DFT results

When tetragonal Ti4CoHg [P4/mmm] is calculated with mBEEF, the DOS near E_F (about ±0.2 eV) is 0.620 states/eV per atom, the spin polarization ratio near the Fermi energy is 2.74 % and the max. atomic spin moment m_s is 1.235 μB.

When cubic Ca4SiP4 [P-43n] is calculated with HSE06, the calculated direct gap E_g^dir is 1.93 eV and the calculated band-gap energy (incl. SOC) is 1.91 eV.

When hexagonal DyZn5(0001) surface [P6/mmm] (terminated by 3 Zn over DyZn2 and, on the other side, terminated by DyZn2 over 3 Zn) is calculated with r2SCAN, the average surface formation energy is 1.32 J m⁻² and the mean tensile surface stress τ (in-plane average) is 2.9 N/m.

When tetragonal RuPd [P4/nmm] is calculated with r2SCAN, the minimum Ru–Ru interatomic distance is 2.56 angstrom and the minimum Pd–Pd interatomic distance is 2.71 angstrom.

When rhombohedral MgMn4S8 [R-3m] is calculated with r2SCAN, the average volume of magnesium atoms by Bader partitioning is 5.2 Å³, the average volume of manganese atoms by Bader partitioning is 9.7 Å³ and the average volume of sulfur atoms by Bader partitioning is 25.8 Å³.

When tetragonal Cu2CdO4 [I4_1/a] is calculated with r2SCAN+U, the crystal density is 6.75 g/cm^3 and the formation energy with respect to competing phases is -3 meV/atom.

When monoclinic ordered Rb0.2K0.8Cl [C2/m] is calculated with r2SCAN+rVV10, the average volume of rubidium atoms by Bader partitioning is 27.9 Å³, the average volume of potassium atoms by Bader partitioning is 21.5 Å³ and the average volume of chlorine atoms by Bader partitioning is 39.4 Å³.

When rhombohedral Sc4Ni2Rh [R-3m] is calculated with r2SCAN, the ħω_p is 3.57 eV, the rms electron group velocity at E_F is 4.20 ×10⁵ m/s, the electrical resistivity times electron MFP is 17.0 ×10⁻¹⁶ Ω m², the minimum plasma frequency is 3.38 eV, the maximum plasma energy ħω_p is 3.67 eV and the figure of merit ρλ along the optimal transport axis is 16.2 ×10⁻¹⁶ Ω m².

When tetragonal Cs2OsCl6 [I4/mmm] is calculated with r2SCAN+rVV10, the calculated direct gap E_g^dir is 0.41 eV and the calculated band-gap energy (incl. SOC) is 0.45 eV.

When orthorhombic TlSH [Cmcm] is calculated with r2SCAN, the effective electron mass in the a direction is 0.24 m₀, the electron effective mass along the c axis is 0.27 m₀ and the electron m* (∥ b) is 0.72 m₀.

When cubic MnPtSb [F-43m] is calculated with PBEsol, the current spin polarization (majority spin positive) is 100 %.

When orthorhombic SrAg7Zn5 [Imm2] is calculated with r2SCAN, the minimum Zn–Zn interatomic distance is 2.60 angstrom, the Ag–Zn nearest-neighbor distance is 2.68 angstrom, the minimum Ag–Ag interatomic distance is 2.79 angstrom and the Sr–Ag nearest-neighbor distance is 3.26 angstrom.

We ran r2SCAN on tetragonal NaPbPdF6 [P4_2nm] and found that its average volume of sodium atoms by Bader partitioning is 8.7 Å³, its average volume of lead atoms by Bader partitioning is 22.1 Å³, its average volume of palladium atoms by Bader partitioning is 12.7 Å³ and its average volume of fluorine atoms by Bader partitioning is 16.5 Å³.

When hexagonal InS [P-6m2] is calculated with r2SCAN+rVV10 (remark: without LO-TO splitting), the top zone-centre optical mode is 296 cm⁻¹. Measurements on InS (Pnnm) find a highest zone-centre phonon of 317.6 cm⁻¹ (single crystal, 300 K, Raman scattering).

We ran AM05 on the P_B defect (7-fold site) in rhombohedral NiB4 [R-3m] (1/52 substitution) and found that its DOS near E_F (about ±0.4 eV) is 0.183 states/eV per atom.

When triclinic CuAl7 [P-1] is calculated with r2SCAN, the room-temperature resistivity is 5.0 μΩ·cm.

We ran r2SCAN on tetragonal Y2IrIn8 [P4/mmm] and found that its resistivity × MFP, worst axis is 28.7 ×10⁻¹⁶ Ω m².

When double perovskite NaLa2TaO6 is calculated with r2SCAN, the crystal density is 6.91 g/cm^3, the formation energy with respect to competing phases is -5 meV/atom and the energy of cohesion is 6.75 eV atom⁻¹.

When tetragonal Pb3Ti2O7 [I4/mmm] is calculated with r2SCAN with spin–orbit coupling, the S_undoped(900 K) with DOS scattering is 166 μV K⁻¹.

We ran r2SCAN on orthorhombic Y2CoNiSi4 [Amm2] and found that its resistivity × MFP, worst axis is 42.5 ×10⁻¹⁶ Ω m².

When Sn-119 Mossbauer data on tetragonal Sr2Rh4Sn3As [P-4m2] is calculated with r2SCAN, the ⟨δ⟩ relative to CaSnO3 or SnO2 is 1.77 mm/s.

We ran r2SCAN+rVV10 on YO(NO3) [Pcca] and found that its K is 57.9 GPa.

When AcCoRhO6 [P312] is calculated with r2SCAN+U, the density-of-states mass of conduction electrons is 4.7 m₀, the effective density of states in the conduction band at 300 K is 2.6e+20 cm⁻³, the energy distance to the next-lowest conduction band with the same spin orientation is 0.41 eV, the effective mass of a hole (m*_h) is 2.6 m₀, the DOS effective mass m*_DOS (holes) is 4.7 m₀ and the 300 K effective density of valence-band states N_V is 2.5e+20 cm⁻³.

We ran r2SCAN+rVV10 on the Pnnm CrB4(100)/I4/mmm OsAl2(001) interface and found that its minimum atom–atom distance between film and substrate is 2.26 angstrom and its potential step due to the interface dipole is 0.44 eV.

We ran HSE06 on the Al_Si-V_C complex in β-SiC and found that its ε(+/0) − E_v is 2.09 eV and its E_c − ε(+/0) is 0.13 eV.

When amorphous (HfO2)0.649(Y2O3)0.135(Al2O3)0.115(La2O3)0.101 is calculated with r2SCAN+rVV10 (remark: a learned potential made the glass), the high-frequency relative permittivity (ε_∞) is 4.05 and the static dielectric constant is 20.5.

We ran r2SCAN on tetragonal CaZnSi2N4 [I-4] and found that its Ca-projected ⟨ω_ph⟩ is 248 cm⁻¹, its Zn-projected ⟨ω_ph⟩ is 153 cm⁻¹, its Si-projected ⟨ω_ph⟩ is 523 cm⁻¹ and its N-projected ⟨ω_ph⟩ is 597 cm⁻¹.

When monoclinic Na3AsBr6 [P2_1/c] is calculated with r2SCAN+rVV10, the hull distance is 43 meV/atom, the energy of cohesion is 2.76 eV atom⁻¹ and the crystal density is 3.81 g/cm^3.

When monoclinic La2N2Se(101) surface [C2/c] (terminated by La over N2Se, from the bulk band edges) is calculated with r2SCAN, the CBM depth below vacuum is 1.66 eV.

When rhombohedral ordered HgS0.25Te0.75 [R3m] is calculated with LDA, the calculated energy gap is 0.00 eV.

We ran HSE06 with spin–orbit coupling on orthorhombic Cu2CdSiTe2S2 [Fmm2] and found that its intrinsic a-axis thermopower at 900 K is -28 μV K⁻¹, its intrinsic Seebeck coefficient along the b axis at 600 K is -823 μV K⁻¹, its intrinsic Seebeck coefficient along the b axis at 900 K is -602 μV K⁻¹, its Seebeck coefficient along c at zero doping and T = 600 K is -919 μV K⁻¹ and its Seebeck coefficient along c at zero doping and T = 900 K is -648 μV K⁻¹.

When rhombohedral Zr3ON(0001) surface [R-3] (terminated by O over 3 Zr) is calculated with r2SCAN, the Δz of surface O (positive away from the slab center) is -0.32 angstrom.